DFT results

r²SCAN with HSE06's shift run on a-Si₀.₆₂N₀.₃₂H₀.₀₆ (2.383 g/cc) (remark: a learned potential made the glass; this method failed a lab check: refractive index) finished: refractive index at 633 nm = 3.190
DFT-r2SCAN run on Ni₂Pt₈Ge (C2/m) finished: V_zz at the Ni nucleus = 3.18 ×10²¹ V/m², EFG asymmetry parameter η at the Ni site = 0.82, Ni quadrupolar coupling magnitude = 12.4 MHz, highest nuclear quadrupole resonance frequency of nickel = 6.89 MHz, V_zz at the Ge nucleus = -6.07 ×10²¹ V/m², EFG asymmetry parameter η at the Ge site = 0.93
r²SCAN with HSE06 band edges run on Ag₂HgGeS₄ (I4̄2m), Hg on the Ag site (Hg_Ag), in the growth that favours it most finished: E_form at the VBM (q = +1) = -0.69 eV, E_form at the VBM (q = 0) = 0.53 eV, E_form at the VBM (q = -1) = 2.52 eV
BEEF-vdW run on D022 TaAl₃ (I4/mmm), -1% biaxial strain in the (001) plane finished: volume per atom = 15.7 Å3/atom [lab value: unstrained TaAl3 (I4/mmm): volume = 15.75 Å³/atom (293 K, diffraction)]